Simulation summary

Ag$_{2}$ZnSnS$_{4}$(001)/cubic BN(100) interface
functional: r2SCAN+rVV10 with HSE06 band edges
E$_{v}$(Ag$_{2}$ZnSnS$_{4}$) - E$_{v}$(BN): 0.403 eV
E$_{c}$(Ag$_{2}$ZnSnS$_{4}$) - E$_{c}$(BN): -4.06 eV

chalcopyrite CdGeAs$_{2}$ (space group I-42d)
functional: PET-MAD-S 1.6 (machine-learned potential)
lowest zone-center optical phonon frequency (negative if imaginary): 52.13 1/cm

CuHgPuO$_{5}$ (space group C2/c)
functional: HSE06 hybrid DFT
calculated energy band gap: 2.36 eV

BaSn$_{4}$Bi (space group Immm)
functional: r2SCAN meta-GGA
density of states at the Fermi level: 0.52 per eV per atom

NbIr$_{4}$Al$_{5}$ (space group P4/mmm)
functional: r2SCAN meta-GGA
DOS at E$_{F}$ with SOC: 0.21 per eV per atom
atomisation energy per atom including spin-orbit effects: 5.87 eV atom⁻¹

ordered Cd$_{0.8}$Zn$_{0.2}$Te (space group R3m), hydrogen interstitial
functional: HSE06 hybrid DFT
trap level E$_{t}$ − E$_{v}$ (1−/1+): 1.07 eV
trap depth E$_{c}$ − E$_{t}$ (1−/1+): 0.50 eV

Ta$_{2}$NbC$_{3}$ (space group Immm)
functional: r2SCAN meta-GGA
electron-phonon coupling strength λ: 0.909
electron MFP at room temperature: 3.703 nm

amorphous Ge86Ti14 oxide
functional: r2SCAN+rVV10
remark: a learned potential made the glass; this method failed its lab check; its conductivities tend to be low
κ$_{AF}$(100 K): 0.365 W/m·K
κ$_{AF}$(150 K): 0.462 W/m·K
κ$_{AF}$(200 K): 0.522 W/m·K
κ$_{AF}$(250 K): 0.563 W/m·K
κ$_{AF}$(400 K): 0.634 W/m·K
κ$_{AF}$(500 K): 0.659 W/m·K

KI4Br (space group P-1)
functional: r2SCAN+rVV10
principal EFG component V$_{zz}$ at the K site: 0.94 ×10²¹ V/m²
η$_{Q}$(K): 0.44
K quadrupolar coupling constant C$_{Q}$ (absolute value): 1.37 MHz
highest pure quadrupole resonance frequency of potassium: 0.705 MHz
principal EFG component V$_{zz}$ at the Br site: -29.6 ×10²¹ V/m²
η$_{Q}$(Br): 0.56

Rb2PuO3 (space group C2/m)
functional: HSE06 hybrid DFT
calculated energy band gap: 2.82 eV

Ti$_{3}$GeO$_{7}$ (space group P2$_{1}$/m)
functional: r2SCAN+U
electron DOS mass m$_{de}$: 3.2 m_0
electron effective density of states (Nc) at room temperature: 1.4e+20 cm^-3
ΔE to next CB: 0.02 eV
hole effective mass: 2.5 m_0
m$_{h}$* (DOS): 5.7 m_0
effective DOS N$_{v}$ (T = 300 K): 3.4e+20 cm^-3

Gd3Si2S8Cl (space group C2/c)
functional: r2SCAN meta-GGA
energy above the convex hull: 11 meV/atom
E$_{coh}$ per atom: 5.02 eV atom⁻¹
mass density: 4.35 g/cm^3

Au(111) on GaN(11−20) (wurtzite structure)
functional: r2SCAN+rVV10
interface spacing: 2.15 Å

C12H16Cl2AuN4O2 (space group P-1), at 2 GPa
functional: r2SCAN+D4
average volume per atom: 9.0 Å³/atom

ZrVS$_{4}$ (space group C2/m)
functional: r2SCAN+rVV10
V quadrupolar coupling constant C$_{Q}$ (absolute value): 3.87 MHz
highest pure quadrupole resonance frequency of vanadium: 0.823 MHz

Ag$_{3}$TlZrS$_{4}$ (space group P-43m), +1% biaxial strain in (001), no Poisson relaxation
functional: LAK
remark: doubtful
conduction-band effective mass: 0.70 m_0

H$_{4}$CuO$_{2}$Br$_{2}$ (space group C2/m)
functional: AM05+U+SOC
remark: not the ground state
net magnetization: 0.11 μ_B/atom

CdBeSe2 (space group Pna21)
functional: HSE06 hybrid DFT
calculated energy band gap: 2.87 eV

HfS$_{2}$ (space group P6$_{3}$/mmc), scandium on the hafnium site, growth conditions giving the lowest defect formation energy
functional: r2SCAN+rVV10 with HSE06 band edges
remark: further charges may be stable
E$_{form}$ at the VBM (q = +1): 1.78 eV
E$_{form}$ at the VBM (q = 0): 1.34 eV
E$_{form}$ at the VBM (q = -1): 1.55 eV

TiSiO$_{4}$ (space group F-43m), hydrogen interstitial, growth conditions giving the lowest defect formation energy
functional: r2SCAN with HSE06 band edges
E$_{form}$ at the VBM (q = +1): -1.75 eV
E$_{form}$ at the VBM (q = 0): 2.40 eV
E$_{form}$ at the VBM (q = -1): 7.10 eV

K$_{2}$Pb(SeO$_{4}$)$_{2}$ (space group R-3m)
functional: r2SCAN meta-GGA
electron DOS mass m$_{de}$: 0.72 m_0
electron effective density of states (Nc) at room temperature: 1.5e+19 cm^-3
ΔE to next CB: 0.69 eV
hole effective mass: 2.9 m_0
m$_{h}$* (DOS): 9.0 m_0
effective DOS N$_{v}$ (T = 300 K): 6.8e+20 cm^-3

BaZnF4 (space group Cmc21)
functional: HSE06, Reuss's bound, as under hydrostatic pressure
bulk elastic modulus: 57 GPa

VNiPd$_{2}$ (space group I4/mmm)
functional: r2SCAN meta-GGA
bulk elastic modulus: 194 GPa

monoclinic Li₃Ce₂USe₆ (space group C2/m, no. 12)
functional: r2SCAN meta-GGA
effective DOS N$_{v}$ (T = 300 K): 6.7e+20 cm^-3
energy separation to the next valence band of the same spin: 0.00 eV
energy separation between the spin-up and spin-down valence-band maxima: 1.78 eV

CaMn$_{2}$Si$_{2}$ (space group I4/mmm)
functional: r2SCAN meta-GGA
formation energy per atom: -0.49 eV atom⁻¹

CsGdO2 (space group R-3m)
functional: HSE06 hybrid DFT
calculated minimum direct band gap: 4.03 eV

NaCaTaO$_{4}$ (space group Cmcm)
functional: r2SCAN meta-GGA
Ca quadrupolar coupling constant C$_{Q}$ (absolute value): 2.02 MHz
highest pure quadrupole resonance frequency of calcium: 0.395 MHz
principal EFG component V$_{zz}$ at the Ta site: -6.69 ×10²¹ V/m²
η$_{Q}$(Ta): 0.88
Ta quadrupolar coupling constant C$_{Q}$ (absolute value): 513 MHz
highest pure quadrupole resonance frequency of tantalum: 101 MHz

ordered In$_{0.6}$Ga$_{0.4}$As (space group C2)
functional: r2SCAN+D3(BJ)
m$_{h}$* (harmonic average over directions): 0.088 m_0

LaPd2Ag (space group R-3m)
functional: r2SCAN meta-GGA
ε′(633 nm): 0.66
imaginary part of the dielectric constant at a wavelength of 633 nm: 14

LiYNiSn (space group F-43m)
functional: PBEsol+SOC
conduction-band effective mass: 0.80 m_0

ordered NbS$_{1.25}$Se$_{0.75}$ (space group Cm)
functional: r2SCAN+D3(BJ)
⟨d$_{NN}$⟩ (Nb site, 6-fold coordination): 2.520 Å

CuPt-ordered In$_{0.5}$Al$_{0.5}$P, +2% [0001] uniaxial strain, lateral dimensions fixed
functional: PBEsol0
calculated energy band gap: 2.57 eV
experiment: In0.5Al0.5P (alloy, F-43m): smallest direct gap = 2.69 eV (film, 5 K)